Calculated properties

r²SCAN+U gives NiVF6 (space group R-3) a theoretical smallest direct gap of 1.44 eV.
r²SCAN gives VPdAl2 (space group P4/mmm) an electric field gradient (EFG) Vzz at vanadium nuclei of 0.63 ×10²¹ V/m², a ηQ(V) of 0.00, a V NQCC (absolute value) of 0.791 MHz, a frequency of the uppermost V NQR line of 0.169 MHz, an electric field gradient (EFG) Vzz at palladium nuclei of 6.86 ×10²¹ V/m² and a ηQ(Pd) of 0.00.
GGA-PBEsol gives CsBa2O6At (space group R-3) a ΔHf of -1.67 eV/atom.
HSE predicts that Sr3MoN4 (space group C2/c) has an average volume per atom of 18.7 A^3/atom. In experiments on Sr3MoN4 (C2/c), the volume is 18.70 Å³/atom (293 K, diffraction).
r²SCAN gives VCoNiGa (space group I-4m2) an average QTAIM atomic volume of V of 9.8 Å³, an average QTAIM atomic volume of Co of 12.7 Å³, an average QTAIM atomic volume of Ni of 13.0 Å³ and an average QTAIM atomic volume of Ga of 12.5 Å³.
r²SCAN+rVV10 predicts that Rb3Ce2PuTe6 (space group C2/m) has an E_above_hull of 0.0 meV/atom, an E_coh of 4.09 eV/atom, a crystallographic density Dx of 5.44 g cm⁻³ and a formation energy with SOC of -1.580 eV/atom.
vdW-DF2 predicts that fluorite-type CoSi2 (space group Fm-3m) has a longitudinal sound speed of 6.42 km/s, a shear wave velocity of 3.20 km/s and a characteristic Debye temperature Θ of 442 K. In the lab, CoSi2 (Fm-3m) shows a Debye temperature of 510 K.
r²SCAN+rVV10 gives C10H18Cl4CoN2O2 (space group P-1) a splitting between the top valence band and the next same-spin band of 0.01 eV and an energy offset to the valence-band maximum of the other spin channel of 0.77 eV.
r²SCAN gives CaLaGa3 (space group Cmcm) a CIELAB lightness L* of 76, a CIELAB a* of -1, a b* value of 2 and a chroma in the CIE L*a*b* colour space of 3.
r²SCAN+rVV10 predicts that Cs2La2S3 (space group P-3m1) has a sliding energy barrier of 0.03 meV Å⁻² and a sliding barrier ΔE_slide (larger value if there are two inequivalent gaps) of 0.03 meV Å⁻².
r²SCAN predicts that Pb2RhTaO6 (space group Fm-3m) has a crystallographic density Dx of 10.32 g cm⁻³, a formation energy ΔEcp relative to the most competing phases of 69 meV/atom and an E_coh of 5.42 eV/atom.
Boltzmann equation in r²SCAN+rVV10 gives Hg4BeSe5 (space group I-4) a mode-averaged phonon linewidth normalized by frequency at 300 K in r2SCAN with van der Waals corrections of 12.0 %.
SCAN+rVV10 predicts that YPt2Pb (space group P63/mmc) has a theoretical energy band gap of 0.00 eV.
HSE06 + SOC predicts that holes in SrCa4Se5 (space group C2/m) has a thermopower at 300 K for a doping level of 1e+18 cm⁻³ of 484 μV K⁻¹, a thermopower at 300 K for a doping level of 1e+19 cm⁻³ of 288 μV K⁻¹, a thermopower at 300 K for a doping level of 1e+20 cm⁻³ of 115 μV K⁻¹ and a thermopower at 300 K for a doping level of 1e+21 cm⁻³ of 33 μV K⁻¹.
r²SCAN predicts that Sc3NiCu2Zn3 (space group P-62m) has an electric field gradient (EFG) Vzz at zinc nuclei of 1.19 ×10²¹ V/m², a ηQ(Zn) of 0.62, a Zn NQCC (absolute value) of 3.52 MHz and a frequency of the uppermost Zn NQR line of 0.993 MHz.
r²SCAN predicts that MgRh6In5 (space group Cmmm) has a NN Rh–In separation of 2.73 Å and a NN Mg–Rh separation of 2.76 Å.
PET-OMAD-S (machine-learned potential) gives Mg4PdAl (space group I422) a min. optical phonon freq. at Γ (imag. as negative) of 112.2 1/cm.
r²SCAN predicts that a hole trapped by its own lattice distortion in Pr5Si2O8(SeO3)3F (space group P-1) has a trapping energy E_trap of 0.85 eV, a level position above the VBM of 2.09 eV and a structural distortion energy ΔE_dist of 1.24 eV.
dielectric-dependent PBE0 predicts that amorphous Al0.6Mg0.4O1.3 on Si (remark: a learned potential made the glass; this method failed its lab check) has a theoretical insulator band gap of 6.853 eV.
r²SCAN gives Ba2PbZr2O7 (space group I4/mmm) (at 10 GPa) a hole eff. mass (directional harmonic avg.) of 1.070 m0.
derived from the RPA on formation and cohesion (on r²SCAN's orbitals) gives Sc6Hf2H15 (space group Imm2) a RPA formation energy per H atom of -0.95 eV.
r²SCAN predicts that TaPd6Cu (space group P4/mmm) has a real part of the dielectric function at 633 nm of 7.7 and an imaginary part of the dielectric constant at a wavelength of 633 nm of 44.
r²SCAN+rVV10 with HSE06 band edges gives the LaOBr(001) [P4/nmm]/PdSe2(001) [Pbca] heterointerface a valence-band offset (LaOBr minus PdSe2) of -2.52 eV.
r²SCAN+D3(BJ) predicts that In2Bi2Se5 (space group P-3m1) (-1.5% biaxial strain in the (0001) plane) has a cell length a of 4.101 Å, a length of lattice vector c of 16.57 Å, a crystallographic density Dx of 7.175 g cm⁻³, an avg. NN distance rNN of 2.866 Å, a minimum distance from Bi to its nearest neighbors of 2.836 Å and a maximum distance from Bi to its first-shell neighbors of 3.100 Å.
r²SCAN predicts that Sr2In (space group Cmcm) has a plasma energy ħω_p of 3.23 eV, a √⟨v_F²⟩ of 5.37 ×10⁵ m/s, a ρ·λ of 28.0 ×10⁻¹⁶ Ω m², an ωp,min of 2.25 eV, a maximum plasma frequency of 4.31 eV and a resistivity × MFP along the best axis of 17.9 ×10⁻¹⁶ Ω m².
r²SCAN+rVV10 predicts that the Mg3NF3(100) [Pm-3m]/LaOF(100) [P4/nmm] interface, coincidence cell 2 has an ideal work of separation of 0.930 J m-2, a shortest interatomic distance across the interface of 1.95 Å and an interface dipole Δ of 0.658 eV.
r²SCAN+rVV10 gives Bi2SbAs (space group R3m) a modulus of rigidity of 12.7 GPa, a Young's modulus of 33.7 GPa, a lateral contraction ratio ν of 0.32, a crystallographic density Dx of 7.99 g cm⁻³, an incompressibility K of 28.4 GPa and a universal anisotropy factor AU of 2.4.
r²SCAN+U predicts that NiRhF6 (space group P312) has an electron band mass of 13.00 m0.
r²SCAN+U shifted to the HSE06 gap gives barium manganate (BaMnO4) (space group P212121) a na(589 nm) of 1.98, a n (E ∥ b, λ = 589 nm) of 1.37 and a refractive index at 589 nm for light polarized along c of 1.80.
r²SCAN predicts that Mg8NiPt2 (space group Immm) has a theoretical energy band gap of 0.00 eV.
r²SCAN+rVV10 gives CsLiTlCl3 (space group P21/m) a conduction-band effective mass at 3° from the a axis of 0.57 m0, an effective electron mass in the b direction of 1.1 m0 and an electron effective mass at 3° from c* of 3.6 m0.
r²SCAN predicts that Er3Cu3Sb4 (space group I-43d) (at 600 K) has a cubic force at classical thermal amplitudes (% of harmonic) of 25, a four-phonon percentage of the total scattering rate of heat-carrying phonons of 9 and a wave-like tunneling share of κL in percent of 19.